Simulation summary

SnIn2Ag8 in C2/m / MGGAC / calculated band gap 0.00 eV
TaWCSe2 in P3m1 / r2SCAN+D3(BJ) / calculated band gap 0.00 eV
ZrInLiS4 in Imma / HSE06 / calculated band gap 2.07 eV
LuMnF5 in C2/c / r2SCAN+U / calculated band gap 4.26 eV
BaAl2S2Se2 in Cccm / r2SCAN / calculated band gap 3.78 eV
mohite (dicopper tin trisulfide), on the r2SCAN structure / HISS / calculated band gap 1.02 eV
BiCu2CsCl6 in R-3 / r2SCAN / calculated band gap 2.30 eV
SiSe in Cmc21 / HSE06 / calculated band gap 1.02 eV
antiperovskite PbSr3O in Pm-3m, +2% biaxial strain in the (110) plane, other dimensions held / r2SCAN+rVV10 / calculated band gap 0.00 eV
double perovskite InSr2SbO6 / HSE06 / calculated band gap 3.56 eV [experimental value: optical gap = 4.0 eV (roughly, leaving aside a weak absorption at lower energies, at room temperature, by diffuse reflectance, on a powder)]
PaS4I in P21/m / r2SCAN+rVV10 / calculated band gap 1.10 eV
FeTiO3 in P1 / HSE06 / calculated band gap 2.50 eV